Simulation summary

orthorhombic Li4Ca(BO3)2 (No. 58), Si dopant on a B site
functional: r2SCAN with HSE06 band edges
(+1/0) thermodynamic transition level above the valence band edge: 3.50 eV
donor ionization energy (+1/0): 3.19 eV
acceptor ionization energy (0/−1): 4.30 eV
(0/−1) thermodynamic transition level below the conduction band edge: 2.38 eV

orthorhombic CaPtZn (No. 62)
functional: DFT (r2SCAN)
K_0: 87 GPa

tetragonal CuAlSe2 (No. 115), in the CuAlS2 lattice
functional: hybrid DFT (HSE06)
calculated E_g: 2.4 eV
experimental value: unstrained CuAlSe2 (I-42d): band gap = 2.61 eV (diffuse reflectance)

open-framework Si (Si24) (No. 63), (010)-plane biaxial strain: -1%
functional: hybrid DFT (HSE06)
lowest Γ-point phonon frequency excluding acoustic modes (imaginary reported as negative): 58.23 cm⁻¹

monoclinic SnBi4S7 (No. 8), uniaxially strained by -4.5% along [100]
functional: hybrid DFT (HSE06)
mean atomic volume: 26 A^3/atom

La2W2O9 (P-1), (100) surface, ending in O over La
functional: DFT (r2SCAN)
outward displacement of the outermost O atoms relative to the slab centre: -0.03 Å

Mg2SnS4 (I-42m)
functional: hybrid DFT (HSE06)
calculated E_g: 3.7 eV
experimental value: Mg2SnS4 (orthorhombic, Pnma): band gap = 2.05 eV (approximate)

orthorhombic Mg5ZrPd6(011) surface (No. 71), top layer Mg, then Pd, Mg, Pd, Mg, Pd and Zr and, on the other side, top layer Pd, then Mg, Pd, Mg, Pd and Zr
functional: DFT (r2SCAN)
average surface energy: 1.33 J m-2
tensile surface stress averaged over both faces and all in-plane directions: 1.2 N/m

C4H4CoN2O6V2 (C2/c)
functional: r2SCAN+rVV10
spacing between the uppermost valence band and the next one of like spin: 0.06 eV

Y2Ti2O7(100) (Fd-3m) deposited on Ca2ZnN2(001) (I4/mmm)
functional: r2SCAN+rVV10
work of interfacial separation: 1.63 J m-2
d_min (film–substrate): 1.83 Å
interface dipole: 1.88 eV

tetragonal HfCoSi(100) surface (No. 129), d_slab = 11.1 Å
functional: DFT (PBEsol)
surface energy: 2.7 J m-2

orthorhombic Mg6RhPd5 (No. 65)
functional: DFT (r2SCAN)
first-neighbor distance r(Mg–Rh): 2.69 Å
first-neighbor distance r(Mg–Pd): 2.71 Å

tetragonal LaPd4Ga8 (No. 139)
functional: DFT (r2SCAN)
abs. cross section per particle volume (small sphere in water, 400–700 nm): 15 μm²/μm³
abs. cross section per particle volume (small sphere in water, 700–1350 nm): 4.2 μm²/μm³

orthorhombic Sr2InSn5 (No. 71)
functional: DFT (r2SCAN)
CIELAB lightness: 91
CIELAB a*: -1
CIELAB b*: 5
C* value in CIELAB color space: 5

CuInSiTe4 (I-4)
functional: r2SCAN and r2SCAN+rVV10
refractive index for light polarized perpendicular to the c axis: 3.124
refractive index for light polarized along the c axis: 3.126

CrNb2Se2S4 (Pm)
functional: r2SCAN+rVV10
mean Bader effective charge Q_B of Cr: 1.15 e
mean Bader effective charge Q_B of Nb: 1.73 e
mean Bader effective charge Q_B of Se: -0.55 e
mean Bader effective charge Q_B of S: -0.88 e

cubic Ba3GaO (No. 221)
functional: MACE-MPA-0 (machine-learned potential)
polycrystalline shear modulus in the Voigt-Reuss-Hill approximation: 17.12 GPa
Hill Young's modulus E_H: 43.34 GPa
c11: 54.39 GPa
c12: 19.05 GPa
c44: 16.76 GPa
ν_H: 0.266

tetragonal CuMg30FeO32 (No. 123)
functional: r2SCAN+U
principal component of the electric field gradient at the copper site: -23.3 ×10²¹ V/m²
(V_xx − V_yy)/V_zz at the Cu site: 0.00
magnitude of C_Q(Cu): 124 MHz
highest ν_NQR(Cu): 62.1 MHz
principal component of the electric field gradient at the iron site: 12.9 ×10²¹ V/m²
(V_xx − V_yy)/V_zz at the Fe site: 0.00

tetragonal Sc3MgCu2 (No. 123)
functional: DFT (r2SCAN)
ω_p: 4.14 eV
v_F,rms: 4.56 ×10⁵ m/s
bulk resistivity × electron mean free path: 13.4 ×10⁻¹⁶ Ω m²
ω_p,min: 3.66 eV
maximum plasma frequency: 4.36 eV
product of resistivity and electron mean free path along the most favourable axis: 12.4 ×10⁻¹⁶ Ω m²

hexagonal ZrO
functional: HSE06+SOC
intrinsic Seebeck coefficient at 300 K with DOS scattering: -88 μV/K
intrinsic Seebeck coefficient at 600 K with DOS scattering: -69 μV/K
intrinsic Seebeck coefficient at 900 K with DOS scattering: -62 μV/K

monoclinic La8CoAg2 (No. 12)
functional: DFT (r2SCAN)
first-neighbor distance r(La–Ag): 3.06 Å
first-neighbor distance r(La–Co): 3.06 Å

tetragonal Sr2Pd3PtAl4 (No. 115)
functional: DFT (r2SCAN)
remark: metallic, and in good metals electrons carry most of the heat
bulk/shear modulus ratio: 3.82
speed of longitudinal sound waves: 4.25 km s⁻¹
sound velocity v_T (shear mode): 1.87 km s⁻¹
average sound velocity: 2.11 km s⁻¹
Θ_D: 232 K
κ_ph,min: 0.60 W/(m·K)

Al3SiS6 (P-6), (11-21) surface
functional: DFT (r2SCAN)
remark: perhaps lowered by a distortion
surface energy: 0.5 J m-2

LaFe2C2 (Fddd)
functional: DFT (r2SCAN)
reflectance at a wavelength of 450 nm: 47 %
reflectance at a wavelength of 550 nm: 50 %
reflectance at a wavelength of 633 nm: 51 %
reflectance at a wavelength of 650 nm: 51 %

rhombohedral Cu3NbTe3Se(10-11) surface (No. 160), top layer a half layer of Cu, then 2 Te, from the bulk band edges
functional: hybrid DFT (HSE06)
surface electron affinity (EA): 3.1 eV

monoclinic Sc3RhC4 (No. 12)
functional: r2SCAN+SOC
remark: The undoped crystal's own electrons and holes change the coefficient by 10 μV/K or more up to 10²¹ per cm³ at 300 K, up to 10²¹ at 600 K and up to 10²¹ at 900 K, and the second set's often at heavier doping and lower temperature too. Those values hang on the overlap, and on giving electrons and holes the same relaxation time. r2SCAN can close a real gap
300 K intrinsic carrier concentration: 6.7e+20 cm^-3
600 K intrinsic carrier concentration: 8.6e+20 cm^-3
900 K intrinsic carrier concentration: 1.1e+21 cm^-3

tetragonal Mg2Zn3SeS4(1110) surface (No. 119), top layer Mg2Zn3SeS4, then Mg2Zn3SeS4
functional: DFT (r2SCAN)
outward displacement of the outermost S atoms relative to the slab centre: 0.07 Å
outward displacement of the outermost Mg atoms relative to the slab centre: -0.27 Å
outward displacement of the outermost Zn atoms relative to the slab centre: -0.49 Å
outward displacement of the outermost Se atoms relative to the slab centre: 0.30 Å

Li4P2S6 (P-3m1), F on S's site, site 6i at 0.44 0.56 0.75
functional: hybrid DFT (HSE06)
(+1/−1) thermodynamic transition level above the valence band edge: 1.66 eV
(+1/−1) thermodynamic transition level below the conduction band edge: 2.07 eV

NaNbO2 (P63/mmc)
functional: DFT (r2SCAN)
energy above hull (E_hull): 0.0 meV/atom
atomization energy per atom: 5.76 eV per atom
mass density: 5.64 g/cm^3

tetragonal Y2Pt3AlSi4 (No. 115)
functional: DFT (r2SCAN)
ω_p: 4.54 eV
v_F,rms: 7.18 ×10⁵ m/s
bulk resistivity × electron mean free path: 18.3 ×10⁻¹⁶ Ω m²
ω_p,min: 2.90 eV
maximum plasma frequency: 5.17 eV
product of resistivity and electron mean free path along the most favourable axis: 14.9 ×10⁻¹⁶ Ω m²

tetragonal In2PBi (No. 122), in the In2AsBi lattice
functional: PET-OMAD-S (machine-learned potential)
lowest Γ-point phonon frequency excluding acoustic modes (imaginary reported as negative): 35.63 cm⁻¹

tetragonal Zr3S (No. 86)
functional: DFT (r2SCAN)
average interband ε_2 from 800 to 2500 nm: 49.5
⟨σ_abs⟩/V over the 700–1350 nm band for a small sphere in H₂O: 4.2 μm² per μm³
⟨σ_abs⟩/V over the 400–700 nm band for a small sphere in H₂O: 13.6 μm² per μm³